Simulation summary

We ran r2SCAN+rVV10 on NH₄VO₃ [Pbcm] and found that its electrons per atom (filled shells, O 2p) is 4.8 and its band centre from the valence band top (filled shells, O 2p) is -1.81 eV.

When a (110) slab of promethium iridium silicide PmIrSi₂ [Cmcm] is calculated with DFT (r2SCAN), the work function is 3.22 eV.

When C₇H₅Cl₂NS [P2₁/c] is calculated with r2SCAN+rVV10 shifted to the HSE06 gap, the refractive index at long wavelengths is 1.87, the electronic permittivity is 3.50, the refractive index at 589 nm is 1.94, the birefringence at long wavelengths is 0.446, the birefringence at 589 nm is 0.528 and the Abbe number is 17.

When the Fe-Co-Pt-Ni compound FeCoPtNi [Pmmm] (biaxial ε∥ = +1%, (001) plane) is calculated with DFT (r2SCAN), the net magnetic moment is 1.49 μB per atom. When unstrained Fe0.25Co0.25Ni0.25Pt0.25 (alloy, Fm-3m) is measured, the saturation moment per atom is 1.464 μB (magnetization isotherm at 50 K).

When CsCl-type MnPd (shear strain of +5.4% between the [110] and [001] directions) is calculated with HSE03 (remark: not the ground state), the calculated band gap is 0.00 eV. Experimentally, unstrained MnPd (P4/mmm) has a band gap of 0 eV (metallic, no gap).

We ran r2SCAN+rVV10 on ZnSb₂H₄F₁₆ [P1̄] and found that its calculated band gap is 5.46 eV.

When the IrGa/N-terminated diamond(001) interface is calculated with r2SCAN with HSE06 band edges (remark: this method failed its lab check), the electron barrier is 3.33 eV and the hole barrier is 1.97 eV.

We ran HSE06 + SOC on CB electrons in Mg₂NF [I4₁/amd] and found that its Seebeck coefficient at 600 K (doping 1e+18 per cm³) is -433 μV/K, its Seebeck coefficient at 600 K (doping 1e+19 per cm³) is -240 μV/K and its Seebeck coefficient at 600 K (doping 1e+20 per cm³) is -85 μV/K.